Computed values

Within r2SCAN with spin–orbit coupling, Bi2ZnO4 (No. 12) is found to have a r2SCAN gap with the coupling of 1.95 eV.
Within DFT (r2SCAN), BaNi6Ga12 (R-3m) is found to have a resistivity times mean free path along worst axis of 25.7 ×10⁻¹⁶ Ω m².
Within r2SCAN+rVV10, SiO2(111) (α-cristobalite type) covered by Cr(110) is found to have a spacing of 1.34 Å.
the Cu2MgSiSe2S2 (112) surface (No. 42) (Cu2SeS termination above MgSiSeS, from the bulk band edges) was studied in DFT (r2SCAN), where its surface ionization energy equals 5.49 eV.
TiMnPt2Ga2 (No. 164) was studied in DFT (r2SCAN), where its shear modulus equals 55.8 GPa, its Young's modulus equals 150 GPa, its Poisson ratio equals 0.34, its density equals 11.6 g/cm³, its hydrostatic bulk modulus equals 153 GPa and its universal anisotropy index equals 0.76.
CaMo(PO4)2 (C2/m) was studied in hybrid DFT (HSE06), where its computed least direct gap equals 2.00 eV.
orthorhombic ZnGeN2 (uniaxially strained by +2% along [100]) was studied in DFT (PBEsol), where its volume equals 11.4 Å³/atom. In the lab, unstrained ZnGeN2 (Pna21) shows a volume of 11.40 Å³/atom (diffraction).
Within r2SCAN+rVV10, I4/mmm Pa(101) on Fm-3m Rb2Te(111) (remark: this method failed a lab check: work of separation) is found to have a work of separation of 0.40 J/m².
Zn2(SeO4)(TeO3) (No. 4) was studied in DFT (r2SCAN), where its largest Pockels coefficient equals 3.99 pm/V, its largest n3r equals 27.6 pm/V and its largest n3r over the permittivity along the field equals 2.49 pm/V.
MnAl2Te4 (No. 82) (for T = 600 K) was studied in r2SCAN+rVV10, where its cubic forces at classical thermal displacements percent of harmonic equals 27, its four phonon percent of heat carrying phonons scattering equals 17 and its tunnelling percent of conductivity equals 3.
Within r2SCAN+rVV10, RbAcSiS4 (No. 11) is found to have a computed band gap of 3.36 eV.
LiCdInTeSe2 (No. 1) was studied in MACE-MPA-0 (machine-learned potential), where its bulk modulus equals 29 GPa.
TcCl3 (No. 12) (for T = 600 K) was studied in r2SCAN+rVV10, where its lattice thermal conductivity within one 100 nm grain (a) equals 3.5 W/(m K), its lattice thermal conductivity within one 100 nm grain (b) equals 4.1 W/(m K) and its lattice thermal conductivity within one 100 nm grain (c) equals 0.76 W/(m K).
Hf3ScTi4Sb4 (I4mm) was studied in hybrid DFT (HSE06), where its computed band gap equals 0.00 eV.
KBe2B3O7 (No. 15) was studied in DFT (r2SCAN), where its rms displacement along one axis at 298 K (K) equals 0.116 Å, its rms displacement along one axis at 298 K (Be) equals 0.084 Å, its rms displacement along one axis at 298 K (B) equals 0.087 Å and its rms displacement along one axis at 298 K (O) equals 0.099 Å.
YGeSbTe4 (No. 62) was studied in DFT (r2SCAN), where its density equals 5.42 g/cm³, its energy above competing phases equals 44 meV/atom and its cohesive energy equals 3.43 eV/atom.